First-principles data

Ca2ZrVO6 (C2/m)
functional: r²SCAN+U
electron occupation of the 4d subshell per zirconium atom: 1.9
occupied Zr 4d band centre relative to the VBM: -4.35 eV
electron occupation of the 3d subshell per vanadium atom: 2.9
occupied V 3d band centre relative to the VBM: -3.60 eV
electron occupation of the 2p subshell per oxygen atom: 5.1
occupied O 2p band centre relative to the VBM: -3.34 eV

HfTiNbPd (P4mm)
functional: r²SCAN
imaginary part of the interband dielectric function at 3 eV: 13
imaginary part of the interband dielectric function at 5 eV: 8.5

Sn4Se4Br (I4/m)
functional: r²SCAN+rVV10
formation enthalpy: -0.5 eV per atom

La2Ni2SnSiP2 (P4mm)
functional: WC
formation enthalpy: -0.8 eV per atom

CoAl3 (Pnma)
functional: r²SCAN
average partial charge on cobalt by Bader partitioning: -4.78 e
average partial charge on aluminum by Bader partitioning: 1.59 e

Ca2Ti2O5Se2 (C2/m)
functional: r²SCAN
elastic stiffness constant C46: -2.2 GPa

Ni3Si (100)/MoO3 (100) stack
functional: r²SCAN+rVV10
remark: this method failed a lab check: work of separation
work of separation (WoS): 1.68 J/m2

BaCuZnF7 (P21/c)
functional: HSE
calculated E_g^dir: 3.23 eV

rock-salt hafnium mononitride (Fm-3m), under uniaxial strain of +1.2% in the [111] direction
functional: revTPSS
mean atomic volume: 12 A^3/atom
lab value: unstrained HfN (Fm-3m): volume 11.53 Å³/atom (diffraction)

amorphous Zn74Sn19Ge7 oxide
functional: r²SCAN with HSE06's shift
remark: a learned potential made the glass
refractive index n at λ = 633 nm: 2.034

La2Rh2PtSi3 (Amm2)
functional: r²SCAN
average Bader volume of La: 20.4 Å3
average Bader volume of Rh: 19.3 Å3
average Bader volume of Pt: 25.8 Å3
average Bader volume of Si: 15.8 Å3

cotunnite-type lead dibromide, conduction-band electrons
functional: r²SCAN with spin–orbit coupling
Seebeck coefficient at 600 K and a carrier concentration of 1e+18 cm⁻³: -758 μV K⁻¹
Seebeck coefficient at 600 K and a carrier concentration of 1e+19 cm⁻³: -559 μV K⁻¹
Seebeck coefficient at 600 K and a carrier concentration of 1e+20 cm⁻³: -361 μV K⁻¹
Seebeck coefficient at 600 K and a carrier concentration of 1e+21 cm⁻³: -164 μV K⁻¹

Ge/GaAs on ZnSe(110)
functional: HSE06 with spin–orbit coupling
VBO (first layer − the second layer): 0.583 eV
calculated band gap of the first layer: 0.713 eV
calculated band gap of the second layer: 1.311 eV
lab value: the interface of Ge with GaAs: valence band offset 0.49 eV (in size, average over several faces, amorphous and crystalline Ge, photoemission)

fcc palladium, (311) slab, 5.8 Å thick layer
functional: r²SCAN
work function φ: 4.9 eV
lab value: Pd (Fm-3m): work function 5.22 eV (polycrystal, photoelectric effect)

LaB6 (111)/Ba4Ta2O9 (0001) stack
functional: r²SCAN+rVV10
shortest nearest-neighbour distance across the interface: 2.36 angstrom
potential step due to the interface dipole: 2.89 eV

SmRhSn (P-62m)
functional: r²SCAN
orbital-resolved DOS at E_F for Sm 5d (eV⁻¹ per Sm atom): 0.80
orbital-resolved DOS at E_F for Rh 4d (eV⁻¹ per Rh atom): 0.63
orbital-resolved DOS at E_F for Sn 5s (eV⁻¹ per Sn atom): 0.021
orbital-resolved DOS at E_F for Sn 5p (eV⁻¹ per Sn atom): 0.81

Ba3Sc2O5Te (P4/mmm)
functional: r²SCAN
Ba RMS displacement per axis at 0 K: 0.038 angstrom
Sc RMS displacement per axis at 0 K: 0.040 angstrom
O RMS displacement per axis at 0 K: 0.062 angstrom
Te RMS displacement per axis at 0 K: 0.040 angstrom

PbBi2Te2Se2 (R-3m)
functional: r²SCAN+rVV10
in-plane electron effective mass m*_ab: 0.12 m₀
electron effective mass along the c axis: 0.31 m₀

nitrogen (P2_1), under an applied pressure of 3 GPa
functional: HSE06+D3
calculated bandgap energy: 8.8 eV
lab value: N2 (Pa-3): optical gap 8.5 eV (film, 6 K, VUV absorption)

ZnAl4O7 (C2/c)
functional: r²SCAN
static ε_r: 17

ScFeZn (Imma)
functional: r²SCAN
ρλ figure of merit along the worst transport axis: 45.6 ×10⁻¹⁶ Ω m²

Zr2AlAs (Amm2)
functional: r²SCAN
shear modulus of elasticity: 74.5 GPa
Young's modulus E: 187 GPa
Poisson's ratio ν: 0.26
crystal density: 6.25 g/cm³
modulus of hydrostatic compression: 127 GPa
universal anisotropy index A^U: 0.87

S (C2221), +1.5% biaxial strain in the (001) plane
functional: rev-vdW-DF2
calculated bandgap energy: 1.7 eV
lab value: unstrained S (native sulfur, Fddd): band gap 2.6 eV (approximate)

lanthanum tantalate (P2/c)
functional: HSE
high-frequency dielectric constant: 4.09
refractive index n: 2.02
linear birefringence: 0.109
reflectivity below the band gap: 0.114
optical polarizability: 10.0 Å³ per formula unit
lab value: LaTaO4 (monoclinic P21/c): electronic permittivity 4.63 (ceramic, 300 K, infrared reflectivity fit)

Cd3Zn2Te5 (Cm), +0.8% (100) biaxial strain
functional: r²SCAN
first-shell Zn bond distance (max.): 2.698 angstrom
strain component in the direction normal to (100): -0.699 %

Nb2Ru2SbAs (Pm)
functional: HSE
calculated bandgap energy: 0.9 eV

LaBe3P3 (Pnma)
functional: r²SCAN
real permittivity ε′ at 633 nm: 15
imaginary part of the relative permittivity at 633 nm: 3.3

Mo2Co3Si Laves phase
functional: r²SCAN
NN Co–Co separation: 2.30 angstrom
NN Co–Si separation: 2.32 angstrom
NN Mo–Co separation: 2.68 angstrom

Y3IrS2 (I4/mmm)
functional: r²SCAN
remark: metallic, and in good metals electrons carry most of the heat
Pugh's ratio B/G: 1.96
compressional wave velocity: 4.82 km s⁻¹
sound velocity v_T (shear mode): 2.65 km s⁻¹
mean sound velocity v_m: 2.96 km s⁻¹
T_Debye: 313 K
minimum lattice thermal conductivity: 0.71 W m⁻¹ K⁻¹

SrNi4Ga6 (P-6m2)
functional: r²SCAN
B_0: 113 GPa

Ir7Ga (Fm-3m)
functional: GGA-PBEsol
B_0: 353 GPa

Pd2CuSn (Pmmn)
functional: WC
remark: doubtful: it includes the strain energy of another functional's geometry
total-energy difference E − E_Pmma: -54.09 meV atom⁻¹